First-principles data

We ran r2SCAN on V2W3Cr2 (space group R-3m, #166) and found that its bulk modulus is 207 GPa. We ran r2SCAN+rVV10 on ordered YAgTe1.5Se0.5 (space group Cm, #8) and found that its bulk modulus is 50 GPa. We ran r2SCAN on MgIr2Si (space group Fm-3m, #225) and found that its bulk modulus is 238 GPa. When Ba2Ta2TeO10 (space group Pbca, #61) is calculated with r2SCAN, the bulk modulus is 85 GPa. We ran r2SCAN on ordered Ba0.5Sr2.5Au2 (space group C2/m, #12) and found that its bulk modulus is 28 GPa. We ran r2SCAN on MgCo6Ge6 (space group P6/mmm, #191) and found that its bulk modulus is 176 GPa. When CuCrTe2 (space group Cm, #8) is calculated with MACE-MPA-0 (machine-learned potential) (remark: not the ground state), the bulk modulus is 61 GPa. We ran r2SCAN on MnAl7Nb8O31F (space group Pm, #6) and found that its bulk modulus is 180 GPa. When Pd3AgSn2Sb6 (space group R-3, #148) is calculated with MACE-MPA-0 (machine-learned potential), the bulk modulus is 66 GPa. We ran PBEsol on BeCdZnSe3 (space group Imm2, #44) and found that its bulk modulus is 64 GPa. We ran r2SCAN on Sc4HfRu5 (space group P4/mmm, #123) and found that its bulk modulus is 162 GPa. When BiIn4Te3 (space group I4/mmm) is calculated with r2SCAN+rVV10, the bulk modulus is 50 GPa. When Zn3Al2S5Se (space group R3, #146) is calculated with PBEsol, the bulk modulus is 52 GPa. When ordered ZrSn0.5Si0.5Te (space group P-4m2, #115) is calculated with r2SCAN, the bulk modulus is 91 GPa. We ran r2SCAN on ordered CdTe0.2S0.8 (space group I-4m2, #119) and found that its bulk modulus is 56 GPa. We ran PBEsol on Ga7P5As2 (space group R3m, #160) and found that its bulk modulus is 80 GPa. We ran r2SCAN+rVV10 on La3Bi2Te (space group P-3m1, #164) and found that its bulk modulus is 56 GPa. We ran r2SCAN+rVV10 on Ag2WS4 (silver tungsten sulfide) (space group P-42m, #111) and found that its bulk modulus is 20 GPa. When ZnP2 (zinc diphosphide) (space group C2/c, #15) is calculated with r2SCAN+rVV10, the bulk modulus is 85 GPa. In the lab, ZnP2 (P41212) shows a bulk modulus of 63.6 GPa (single crystal, ultrasonic velocities). When Sr2Pt2ZnAl (space group Ibam) is calculated with r2SCAN, the bulk modulus is 58 GPa. We ran r2SCAN on Y2AuGa3 (space group P3m1) and found that its bulk modulus is 86 GPa. When Mg2MnN2 (space group C2/m, #12) is calculated with r2SCAN, the bulk modulus is 105 GPa. We ran r2SCAN on Zr7Mn2Ru2AlO2 (space group Imm2, #44) and found that its bulk modulus is 142 GPa. We ran r2SCAN on ScRhSnAl4 (space group P4/mmm, #123) and found that its bulk modulus is 105 GPa. We ran r2SCAN on LiYbS2 (lithium ytterbium sulfide) (space group R-3m, #166) and found that its bulk modulus is 51 GPa. When FeSn3Te (space group Pm-3m, #221) is calculated with r2SCAN+rVV10, the bulk modulus is 79 GPa. We ran r2SCAN on LiBi2VO6 (space group R3, #146) and found that its bulk modulus is 59 GPa. When C3H5ClCu2N4S (space group C2/c) is calculated with r2SCAN+rVV10, the bulk modulus is 30 GPa. We ran r2SCAN on Co2CuGe2 (space group Pnma) and found that its bulk modulus is 144 GPa. When Sc4Hf3Zr2C6N2HF (space group R3m, #160) is calculated with r2SCAN, the bulk modulus is 152 GPa. When Y3HfRh4 (space group P4/mmm, #123) is calculated with r2SCAN, the bulk modulus is 131 GPa. When Nd2Mn2O7 (space group Fd-3m, #227) is calculated with r2SCAN, the bulk modulus is 198 GPa.